DFT results

[PET-OMAD-S (machine-learned potential)] ScPt₅Ga₂ (I4/mmm, No. 139): volume = 15.0 Å3/atom
[r2SCAN] Ba₃B₁₉O₇ (Pmn2₁, No. 31): volume = 10.0 Å3/atom
[r2SCAN] FeCo₂Ni (Fm-3m, No. 225): volume = 11.1 Å3/atom
[r2SCAN+rVV10] PdTe₅ (P2/m, No. 10): volume = 28.6 Å3/atom
[PET-MAD-S 1.6 (machine-learned potential)] Al₄B₃N₃As₄ (R3m, No. 160): volume = 13.7 Å3/atom
[rev-vdW-DF2] Pb₄As₃ (R-3m, No. 166): volume = 28.8 Å3/atom
[LDA] VGe₂ (I4/mmm, No. 139): volume = 13.9 Å3/atom
[LDA] BiAlO₃ (P2₁/m, No. 11): volume = 12.7 Å3/atom
[PBEsol+U] BaPbUCoO₆ (P4/nmm, No. 129): volume = 14.8 Å3/atom
[LDA] ScAlGe (I4/mmm, No. 139): volume = 16.9 Å3/atom
[r2SCAN] B2 MgAu: volume = 17.5 Å3/atom [observed: volume = 17.31 Å³/atom (diffraction)]
[r2SCAN+rVV10] NaAgAu₂Br₆ (P1, No. 1): volume = 28.7 Å3/atom
[r2SCAN+rVV10] Ba2PtBi2 (C2/m): volume = 33.7 Å3/atom
[HSE06] ordered In₀.₅Al₀.₅Sb (P3m1, No. 156): volume = 32.1 Å3/atom
[r2SCAN] CaZn₃SeTe₃ (R3m, No. 160), at a pressure of 4 GPa: volume = 28.1 Å3/atom
[r2SCAN-L] CdAg₅ (F-43m, No. 216): volume = 19.5 Å3/atom